First-principles data

We ran HSE06 hybrid DFT on NpKCs2Cl6 [R-3m, no. 166] and found that its calculated smallest direct gap is 3.67 eV. We ran r2SCAN meta-GGA on SrPdI4O12 [P1, no. 1] and found that its calculated smallest direct gap is 2.36 eV and its calculated energy gap including spin-orbit interaction is 2.29 eV. When Cs4InBr5 [I4] is calculated with r2SCAN+rVV10, the calculated smallest direct gap is 3.58 eV. When YAsO4 [Cmcm, no. 63] is calculated with HSE06 hybrid DFT, the calculated smallest direct gap is 5.87 eV. We ran r2SCAN meta-GGA on CaHg3As6O18Br2 [P1] and found that its calculated smallest direct gap is 2.02 eV. We ran HSE06 hybrid DFT on ZnAgAsS3 [Cc, no. 9] and found that its calculated smallest direct gap is 3.14 eV and its calculated energy gap including spin-orbit interaction is 2.87 eV. We ran r2SCAN+U on Li3CoB2O6 [P-1, no. 2] and found that its calculated smallest direct gap is 1.71 eV. We ran HSE06 hybrid DFT on Sr2BaAs2 [P-3m1, no. 164] and found that its calculated smallest direct gap is 2.15 eV and its calculated energy gap including spin-orbit interaction is 2.02 eV. We ran HSE06 hybrid DFT on CdTl2GeSe4 [I-42m, no. 121] and found that its calculated smallest direct gap is 1.12 eV and its calculated energy gap including spin-orbit interaction is 0.90 eV. As measured, it has a band gap of 1.71 eV (tetragonal) and a band gap of 1.52 eV (polycrystal, 300 K, optical absorption). We ran HSE06 hybrid DFT on SrGe2VO7 [C2, no. 5] and found that its calculated smallest direct gap is 3.35 eV. When GaCaLiN2 [P2_1/c, no. 14] is calculated with HSE06 hybrid DFT, the calculated smallest direct gap is 3.50 eV and the calculated energy gap including spin-orbit interaction is 3.49 eV. When Al4YN5 [P6_3mc, no. 186] is calculated with HSE06 hybrid DFT, the calculated smallest direct gap is 3.82 eV and the calculated energy gap including spin-orbit interaction is 3.75 eV. When CuBiTeO6 [P2/c, no. 13] is calculated with r2SCAN meta-GGA, the calculated smallest direct gap is 0.68 eV and the calculated energy gap including spin-orbit interaction is 0.66 eV. We ran HSE06 hybrid DFT on RhZn2F8 [C2/m, no. 12] and found that its calculated smallest direct gap is 2.19 eV. We ran HSE06 hybrid DFT on GaCoSe3 [Pnma, no. 62] and found that its calculated smallest direct gap is 1.66 eV, its calculated energy gap including spin-orbit interaction is 1.52 eV and its calculated lowest direct bandgap including spin-orbit interaction is 1.52 eV. When KSb3O5 [P2_1/c, no. 14] is calculated with HSE06 hybrid DFT, the calculated smallest direct gap is 4.19 eV, the calculated energy gap including spin-orbit interaction is 4.11 eV and the calculated lowest direct bandgap including spin-orbit interaction is 4.15 eV. When C12H16N2O [P-1, no. 2] is calculated with r2SCAN+rVV10, the calculated smallest direct gap is 2.94 eV. We ran HSE06 hybrid DFT on Cs2CuNbSe4 [Fddd] and found that its calculated smallest direct gap is 2.91 eV and its calculated energy gap including spin-orbit interaction is 2.51 eV. We ran r2SCAN+rVV10 on InSbBr4 [C2/c, no. 15] and found that its calculated smallest direct gap is 1.87 eV and its calculated energy gap including spin-orbit interaction is 1.79 eV. When TlRb3O3 [P2_1/c, no. 14] is calculated with HSE06 hybrid DFT, the calculated smallest direct gap is 2.86 eV, the calculated energy gap including spin-orbit interaction is 2.85 eV and the calculated lowest direct bandgap including spin-orbit interaction is 2.87 eV. We ran HSE06 hybrid DFT on Mn2Cu10S7 [Cc, no. 9] and found that its calculated smallest direct gap is 2.01 eV. When V2LuK2RbO8 [P-3m1, no. 164] is calculated with HSE06 hybrid DFT, the calculated smallest direct gap is 5.12 eV and the calculated energy gap including spin-orbit interaction is 4.96 eV. We ran HSE06 hybrid DFT on chalcopyrite ZnSiAs2 and found that its calculated smallest direct gap is 1.77 eV and its calculated energy gap including spin-orbit interaction is 1.70 eV. Experimentally, ZnSiAs2 (I-42d) has a smallest direct gap of 2.12 eV (300 K, reflectance spectra) and a band gap of 1.7 eV (chalcopyrite, 300 K, direct). When UNa2F8 [I4/mmm, no. 139] is calculated with HSE06 hybrid DFT, the calculated smallest direct gap is 4.67 eV and the calculated energy gap including spin-orbit interaction is 4.47 eV. We ran HSE06 hybrid DFT on InLaO3 [P6_3/mmc, no. 194] and found that its calculated smallest direct gap is 3.94 eV and its calculated energy gap including spin-orbit interaction is 3.63 eV. We ran HSE06 hybrid DFT on SmIO5 [C2/c, no. 15] (remark: 4f levels left out) and found that its calculated smallest direct gap is 3.45 eV and its calculated energy gap including spin-orbit interaction is 3.27 eV. We ran HSE06 hybrid DFT on NiAu2InO6 [C2/c] and found that its calculated smallest direct gap is 2.24 eV and its calculated energy gap including spin-orbit interaction is 2.17 eV. We ran HSE06 hybrid DFT on LiBeAsO4 [I-4] and found that its calculated smallest direct gap is 6.89 eV and its calculated energy gap including spin-orbit interaction is 6.62 eV. We ran GW (G0W0 from r2SCAN) on As2Te2S [P-1, no. 2] and found that its calculated smallest direct gap is 1.17 eV, its QP renormalization factor Z_VBM is 0.75, its quasiparticle weight at the conduction band minimum is 0.77, its calculated energy gap including spin-orbit interaction is 0.99 eV and its calculated lowest direct bandgap including spin-orbit interaction is 1.15 eV. When InBiS3 [P2_1/m, no. 11] is calculated with HSE06 hybrid DFT, the calculated smallest direct gap is 2.17 eV. Experiment gives InBiS3 (Pnma) a band gap of 1.3 eV (film, 500 nm, optical absorption). We ran HSE06 hybrid DFT on Ga4HgAs4S [R3m, no. 160] and found that its calculated smallest direct gap is 1.08 eV. We ran HSE06 hybrid DFT on C16H13N3 [P-1, no. 2] and found that its calculated smallest direct gap is 2.71 eV and its calculated energy gap including spin-orbit interaction is 2.66 eV.